First-principles data

ThSrK2S4 in P2/m by r2SCAN meta-GGA -> computed largest spacing between adjacent energy levels near the Fermi level 2.786 eV, computed E_LUMO − E_HOMO 2.786 eV
Ga2Ni3Y in P6/mmm by r2SCAN meta-GGA -> reflectance at 450 nm 43 %, reflectance at 550 nm 40 %, reflectance at 633 nm 55 %, reflectance at 650 nm 58 %
tungsten disulfide/tungsten diselenide heterobilayer by r2SCAN+rVV10 with HSE06 band edges -> CBM of the top layer relative to the bottom layer -0.280 eV
MnHoO3 in Pnma by r2SCAN+U (remark: without LO-TO splitting) -> highest phonon wavenumber at q = 0 (without LO–TO splitting) 626 cm⁻¹; vs expt.: highest zone-centre phonon 615 cm⁻¹ (powder, polarized micro-Raman at room temperature)
InAsO4 in Cmmm by RPA@r2SCAN -> formation enthalpy -1.53 eV atom⁻¹; vs expt.: InAsO4 (phase not stated): formation enthalpy -233.8 kcal/mol (298 K)
cubic gallium arsenide (110) grown on rhombohedral copper indium oxide (11-20), coincidence cell 2 by r2SCAN+rVV10 -> ideal work of separation (W_sep) 1.25 J/m², shortest interatomic distance across the interface 1.94 Å, interface dipole potential 0.759 eV
PbTlIBr2 in Cmc21 by PBE0 -> computed minimum direct energy gap 3.951 eV
La2Ir3RhGe4 in P-4m2, neutral Rh-on-Ge antisite (site 1 of 3), 30-atom cell, from the pure elements by DFT (PBEsol) -> energy of formation 1.28 eV
ordered Mg0.5Hg0.25Cd0.25S in I-42m by r2SCAN meta-GGA -> highest longitudinal-optic (LO) polar mode frequency 385 cm⁻¹
OsAlSrO6 in P312 by r2SCAN meta-GGA -> E_hull 20 meV atom⁻¹, cohesive energy per atom 5.60 eV atom⁻¹, density ρ 5.65 g/cm3, energy of formation including the spin-orbit interaction -2.205 eV atom⁻¹
wurtzite AlN, V_N-Sc_Al complex by PBE0 -> trap level E_t − E_v (3+/2+) 0.94 eV, trap level E_t − E_v (2+/+) 1.38 eV, trap level E_t − E_v (+/0) 4.00 eV, acceptor ionization energy (0/−) 4.61 eV, trap level E_t − E_v (−/2−) 5.50 eV
Ca2TlCs2F7 in I4/mmm by HSE06 hybrid DFT -> computed minimum direct energy gap 6.40 eV, computed E_g^SOC 6.05 eV, computed direct gap E_g,dir with spin-orbit coupling included 6.05 eV
AlNd5Se4 in I4/m, (1 3 0) surface plane by RPBE -> ΔE_N (RPBE) -0.72 eV
InGaAsBi in P-4m2, on the lattice of InGaAsSb by r2SCAN meta-GGA -> lowest Γ-point phonon frequency excluding acoustic modes (imaginary reported as negative) 23.71 cm⁻¹
Pd12HfY3 in P4/mmm by r2SCAN meta-GGA -> reflectance at 450 nm 60 %, reflectance at 550 nm 54 %, reflectance at 633 nm 51 %, reflectance at 650 nm 50 %
ordered Hf0.5Zr1.5Au in P4mm by SevenNet-l3i5 (machine-learned potential) -> second-order elastic constant C44 44.75 GPa, Poisson's ratio (Voigt–Reuss–Hill average) 0.387, polycrystalline P-wave velocity 3.883 km/s, v_t (polycrystal) 1.670 km/s, Debye temperature (elastic) 202.8 K
MnMgGe2O6 in C2/c, at 300 K by r2SCAN+U -> lattice thermal conductivity 7.5 W/mK, isotopically pure κ_ph 7.6 W/mK, κ_L at 100 nm grain size 4.8 W/mK, thermal diffusivity α (lattice only) 2.8 mm²/s, constant-volume volumetric heat capacity ρc_v 2.67 MJ/(m³ K), heat-capacity-weighted relative anharmonic linewidth (% of phonon frequency) 1.5
Ti3WHfC5 in R3m, neutral V_Ti center (site 3 of 3), 40-atom cell by r2SCAN meta-GGA -> average outward displacement of the defect's nearest neighbors 0.074 Å, maximum displacement of a host atom from its unrelaxed position 0.079 Å
CeAsO4F in Pnma, conduction electrons by r2SCAN + spin-orbit coupling (remark: The undoped crystal's own electrons and holes change the coefficient by 10 μV/K or more up to 10¹⁸ per cm³ at 900 K, and the second set's often at heavier doping and lower temperature too. Those values hang on the gap, and on giving electrons and holes the same relaxation time. r2SCAN usually makes a gap too narrow; The electrons are so heavy that they may hop rather than move in bands, which the calculation assumes) -> thermopower at 600 K for a doping level of 1e+18 cm⁻³ -934 μV K⁻¹, thermopower at 600 K for a doping level of 1e+19 cm⁻³ -736 μV K⁻¹, thermopower at 600 K for a doping level of 1e+20 cm⁻³ -538 μV K⁻¹, thermopower at 600 K for a doping level of 1e+21 cm⁻³ -339 μV K⁻¹
Pt2MnMg in P4/mmm by r2SCAN meta-GGA -> density of states at the Fermi level 0.26 per eV per atom
AuCu3Rh2La4 in Cm, +2% biaxial strain in the (001) plane by MGGAC -> mean density of states in a window of roughly ±0.2 eV centred on E_F 0.613 states/eV per atom
Fe2RuZn3 in P4/mmm, on the lattice of Fe2RuAl3 by PBEsol+DMFT -> largest persistent d-electron local moment in the paramagnet 1.817 μB, largest instantaneous d-shell magnetic moment 2.267 μB, quasiparticle mass enhancement 3.681
SnBiBS4 in P21 by r2SCAN shifted to the HSE06 gap + spin-orbit coupling -> computed absorption onset relative to the band gap 0.18 eV, direct absorption edge (α = 10 μm⁻¹) 2.52 eV, α at 589 nm (direct transitions only) 1.5 per μm, ideal solar cell efficiency for a 0.5 μm thick absorber with direct absorption only 20.4 %
Au3Ag in P63/mmc by r2SCAN meta-GGA -> Ag 4d partial density of states at the Fermi level per eV per Ag atom 0.040, Au 5d partial density of states at the Fermi level per eV per Au atom 0.086
NiSiTe in Pca21, at 300 K by r2SCAN meta-GGA (remark: metallic, and in good metals electrons carry most of the heat; the lattice part leaves out scattering by electrons, so may be too high) -> lattice thermal conductivity along the a axis 9.1 W/mK, κ_L along b 6.6 W/mK, κ_L along c 11 W/mK
FeB-type MnB by r2SCAN+rVV10 -> a 5.470 Å, b-axis length 2.953 Å, length of lattice vector c 4.099 Å; vs expt.: a = 5.563, b = 2.977, c = 4.147 Å (300 K, diffraction, on the paper's own axes)
ZnPdRhTi in I-4m2 by r2SCAN meta-GGA -> minimum rhodium–zinc bond distance d_min 2.66 Å, minimum titanium–palladium bond distance d_min 2.66 Å, minimum titanium–rhodium bond distance d_min 2.66 Å
Co2IrV2 in P4/mbm by PET-OMat-S (machine-learned potential) -> second-order elastic constant C44 93.92 GPa, highest zone-center phonon frequency of the computed cell 325.9 cm⁻¹, Poisson's ratio (Voigt–Reuss–Hill average) 0.332, polycrystalline P-wave velocity 5.632 km/s, v_t (polycrystal) 2.828 km/s, Debye temperature (elastic) 408.9 K
LaVO3 in Imma by r2SCAN+U shifted to the HSE06 gap -> long-wavelength refractive index 2.30, high-frequency dielectric constant ε_∞ 5.29, n at 589 nm 2.47, optical birefringence (λ → ∞) 0.251, 589 nm birefringence 0.432, direct absorption edge (α = 1 μm⁻¹) 2.73 eV
rutile GeO2 in P42/mnm, N on O's site next to Si on Ge's site by PBE0 (remark: N_O–Si_Ge(+4) has rearranged away from the named sites) -> metastable trap level E_t − E_v (4+/3+) 1.19 eV
Ir2Sm3Si2 in Cmcm by r2SCAN meta-GGA -> principal EFG component V_zz at the Si site -2.70 ×10²¹ V/m², asymmetry parameter η of the Si EFG tensor 0.42
Pt3FeTi in C2/c by r2SCAN meta-GGA -> magnetic moment 0.67 μB/atom